DFT results

formula	space group	theory	formation energy [eV/atom]	experiment
IrCsS2	#194	DFT-r2SCAN	-0.81	-
AgRb3O2	#72	DFT-r2SCAN	-0.96	-
LaRuC	P4/nmm	DFT-r2SCAN	-0.11	-
L12 Zn3Mn	#221	DFT-r2SCAN	-0.10	-
TaOsTe4	#12	r2SCAN+rVV10	-0.28	-
ZnRbF3	#194	DFT-r2SCAN	-2.75	-
USr2N3Br	#187	DFT-r2SCAN	-1.67	-
CdBiO2I	#107	r2SCAN+rVV10	-1.16	-
TiTaGe2	P4/mmm	DFT-PBEsol	-0.24	-
Ti2La3N6	#139	DFT-r2SCAN	-1.63	-
CuZr2Si4	#63	DFT-r2SCAN	-0.60	-
K2B12H3I9	#146	DFT-r2SCAN	-0.48	-
GaMn2NbTi	#107	DFT-r2SCAN	-0.16	-
FeK2H7	#44	DFT-r2SCAN	-0.13	-
Mg6GeN2S	#123	DFT-HSE06	-0.75	-
ZnCu	#166	MACE-MPA-0 (machine-learned potential)	-0.06	ZnCu (Pm-3m): formation enthalpy = -24.1 kJ/mol (ordered)
Ba2TiO4	Cmcm	DFT-r2SCAN	-3.23	Ba2TiO4 (P21/c): formation enthalpy = -2243 kJ/mol
InCd2Dy	#123	DFT-r2SCAN	-0.40	-
W2BSi	#187	DFT-PBE	-0.04	-
YbCu2Si2	I4/mmm	DFT-r2SCAN	-0.54	-
Nd2SbTe3	P-4m2	r2SCAN+rVV10	-1.45	-
Ca2Pt2Bi	C2/c	DFT-r2SCAN	-0.93	-
MgRb4I6	#167	DFT-r2SCAN	-1.59	-
NbW2Ta	#216	DFT-PBEsol	-0.07	-